DFT results

When NaMnSe2 (space group I-4m2, no. 119) is calculated with GGA-PBEsol, the longitudinal wave speed c_L in a polycrystal is 3.362 km/s, the isotropic aggregate V_S is 1.424 km/s and the θ_D from the mean sound velocity is 169.5 K.
When Al3InP3Sb (space group Pmm2) is calculated with GFN1-xTB (tight binding), the longitudinal wave speed c_L in a polycrystal is 5.396 km/s, the isotropic aggregate V_S is 2.723 km/s and the θ_D from the mean sound velocity is 319.2 K.
When In3GaAs2SbP (space group C2) is calculated with MACE-MPA-0 (machine-learned potential), the longitudinal wave speed c_L in a polycrystal is 4.011 km/s, the isotropic aggregate V_S is 2.112 km/s and the θ_D from the mean sound velocity is 229.6 K.
We ran GGA-PBEsol on Ca3La3AlGa2Si3 (space group C2, no. 5) and found that its longitudinal wave speed c_L in a polycrystal is 4.878 km/s, its isotropic aggregate V_S is 2.835 km/s and its θ_D from the mean sound velocity is 318.9 K.
We ran GGA-PBEsol on Ti2HfCN2 (space group Imm2, no. 44) and found that its longitudinal wave speed c_L in a polycrystal is 7.890 km/s, its isotropic aggregate V_S is 4.721 km/s and its θ_D from the mean sound velocity is 714.9 K.
When hafnium dodecaboride (HfB12) (space group Fm-3m, no. 225) is calculated with PET-OMat-S (machine-learned potential), the longitudinal wave speed c_L in a polycrystal is 10.10 km/s, the isotropic aggregate V_S is 6.408 km/s and the θ_D from the mean sound velocity is 1062 K.
We ran GGA-PBEsol on Ag2AlGaS2Te2 (space group P1, no. 1) and found that its longitudinal wave speed c_L in a polycrystal is 4.011 km/s, its isotropic aggregate V_S is 1.919 km/s and its θ_D from the mean sound velocity is 219.9 K.
We ran GGA-PBEsol on antifluorite magnesium germanide and found that its longitudinal wave speed c_L in a polycrystal is 5.968 km/s, its isotropic aggregate V_S is 3.733 km/s and its θ_D from the mean sound velocity is 440.7 K. Measurements on it find a Debye temperature of 492 K (from elastic constants measured by sound velocities at 80-300 K).
We ran PET-OMat-S (machine-learned potential) on MgHfAuZn (space group F-43m, no. 216) and found that its longitudinal wave speed c_L in a polycrystal is 3.924 km/s, its isotropic aggregate V_S is 2.069 km/s and its θ_D from the mean sound velocity is 262.2 K.